Computed values

Formula  Symmetry  System  Method  Remark  Result  measured
ordered Sr₀.₅Ca₀.₅O₂  C2  300 K  DFT-r2SCAN  -  median MFP of heat-carrying phonons 20 nm; median phonon group velocity (heat-carrying modes) 3.0 km s⁻¹; median τph (heat carriers) 6.3 ps  -
Nb₈Zr  P3̄1m  (101̄0) face  DFT-r2SCAN  -  surface energy σ 2.04 J/m^2  -
AcAlCoLaO₆  P2₁/m  (1 1 1̄) face, ISPIN = 1  DFT-r2SCAN  -  surface energy σ 1.68 J/m^2  -
ClFOPb₂  Cmme  300 K  DFT-r2SCAN  -  cutoff frequency for 50% of the phonon heat transport in 100 nm grains 42 cm-1; cutoff frequency for 90% of the phonon heat transport in 100 nm grains 312 cm-1  -
Cd7ZnTe8  F-43m  Li on Zn's site  DD-RSH-CAM  -  ε(0/1−) − Ev 0.08 eV; Ec − ε(0/1−) 1.93 eV  -
Ni₂Se₂TaTe  P2₁/m  -  DFT-HSE06  -  calculated VBM–CBM gap 0.00 eV  -
Ba2Cu3O5  Cmmm  -  r²SCAN+U  -  formation enthalpy -1.66 eV atom⁻¹  -
barium nickel pyrophosphate  P1̄  300 K  r²SCAN+U  -  median vg (heat carriers, lowest-κ direction) 1.6 km s⁻¹; median heat-carrier lifetime in the least thermally conductive direction 11 ps  -
Ca₂S₆SnZr  P2₁/c  (0 1 0) face, 7.0 Å thick film  DFT-r2SCAN  -  E_vac − E_VBM 6.11 eV  -
B₁₂MgSi₂  Cm  -  DFT-r2SCAN  -  mean atomic volume 9.5 Å³ per atom  B12MgSi2 (Pnma): volume 9.35 Å³/atom (diffraction)
Ag₃Ge₂P₆Si₃  I4̄3m  temperature: 900, bands: hse06, carriers: electrons, doping: 19  perturbation theory (r²SCAN)  -  high-frequency dielectric constant used as input to AMSET 16.3  -
CuMnS₂Tl  I4̄m2  -  DFT-r2SCAN  -  largest local moment 3.92 Bohr magnetons; saturation magnetisation μ_0M_s 0.00 T; lowest energy among non-FM spin configurations, referenced to FM -177 meV per magnetic atom  -
DyGe₂Pt₂  I4/mmm  -  DFT-r2SCAN  -  N(EF) including spin-orbit coupling 0.48 per eV per atom  -
Fe₁₃O₃₀Ti₇  P1  -  r²SCAN+U  -  largest local moment 3.90 Bohr magnetons; saturation magnetisation μ_0M_s 0.09 T; lowest energy among non-FM spin configurations, referenced to FM -85 meV per magnetic atom  -
Ba₆F₆O₆W  R3̄  (0001) face  r²SCAN+rVV10  -  surface energy σ 0.54 J/m^2  -
zinc molybdate  -  Cd_{Zn} defect in a sheet, 1-in-6 replacement  DFT-HSE06  doubtful: it includes the strain energy of another functional's geometry  ΔE_sub 0.75 eV  -
C2H3InO5  I-42d  -  r²SCAN and r²SCAN+rVV10  -  highest infrared-active longitudinal optical mode frequency 3627 cm-1  -
Ag₄Au₅In  P4/mmm  -  DFT-r2SCAN  -  number of 4d electrons per silver atom in filled states 9.9; occupied Ag 4d band center relative to the Fermi level -4.66 eV; number of 5d electrons per gold atom in filled states 9.8; occupied Au 5d band center relative to the Fermi level -4.45 eV; number of 5s electrons per indium atom in filled states 1.3; occupied In 5s band center relative to the Fermi level -5.95 eV  -
Tl₂Zn(H₂P₂O₇)₂·2H₂O  P1̄  -  r²SCAN shifted to the HSE06 gap  -  RI (long-wavelength limit) 1.64; ion-clamped dielectric constant 2.70; n at 589 nm 1.66; double refraction at long wavelengths 0.032; optical anisotropy Δn (589 nm) 0.032; Abbe no. 51  -
Pt₃SiTh  I4mm  -  DFT-r2SCAN  -  asymmetry parameter of the electric field gradient at Th 0.00; electric field gradient (EFG) Vzz at silicon nuclei -2.02 ×10²¹ V/m²; asymmetry parameter of the electric field gradient at Si 0.00  -
C₁₆H₁₂K₂O₆  P2₁/c  -  r²SCAN+rVV10  -  distance to the convex hull 178 meV per atom; cohesive energy 5.21 eV atom⁻¹; crystal density 1.67 g cm⁻³  -
scheelite-type thallium pertechnetate  -  -  r²SCAN+rVV10  -  magnetization M 0.00 μ_B/atom  -
Sr4ZnCdBi4  Cm  +3.6% biaxial strain in the (001) plane, other dimensions held  MACE-MPA-0 (machine-learned potential)  -  lowest zone-center optical phonon frequency (negative if imaginary) 35.54 cm-1  -
Ti10CoAs5  I422  -  DFT-r2SCAN  -  DOS(EF) 0.67 per eV per atom  -
InGaUCl6  P-31c  -  r²SCAN+U  -  avg. Bader charge (In) 0.86 e; avg. Bader charge (Ga) 0.77 e; avg. Bader charge (U) 2.42 e; avg. Bader charge (Cl) -0.68 e  -
Ba₈GeP₈Sn₃  P1  -  HSEsol  -  calculated lowest direct bandgap 0.894 eV  -
C₄H₆O₂  Fdd2  at p = 2 GPa  MACE-MPA-0+D3(BJ) (machine-learned potential)  doubtful: it relaxed to a cell whose proportions differ from the given one's by over 8%  mean atomic volume 8.8 Å³ per atom  -
VSBr  P21/m  -  r²SCAN+rVV10  -  in-plane electron effective mass 2.8 m₀; electron DOS effective mass 4.0 m₀; conduction-band effective DOS at room temperature 2e+20 per cm³; energy offset of the next same-spin conduction band 0.00 eV; separation between Ec↑ and Ec↓ 0.30 eV; effective hole mass 2.3 m₀  -
Ba₂O₆SeSr  Fm3̄m  -  DFT-r2SCAN  -  crystal density 6.07 g cm⁻³; energy above the convex hull of competing phases -52 meV per atom; cohesive energy 4.85 eV atom⁻¹  -
CdHg₄Se₃Te₂  Imm2  -0.8% biaxial strain parallel to (001)  r²SCAN+rVV10  -  strain energy Es 0.462 meV per atom; average of the two in-plane principal stresses (tension taken as positive) -0.296 GPa  -
Pt₂Ti  Immm  -  r²SCAN+SOC  -  mean atomic volume 15.2 Å³ per atom  -
GeHfS₄  Cmc2₁  -  r²SCAN+rVV10 and r²SCAN  signs depend on the cell's orientation  piezoelectric coefficient e15 0.13 C/m2; piezoelectric coefficient e24 0.06 C/m2; piezoelectric coefficient e31 -0.11 C/m2; piezoelectric coefficient e32 0.03 C/m2; piezoelectric coefficient e33 0.01 C/m2  -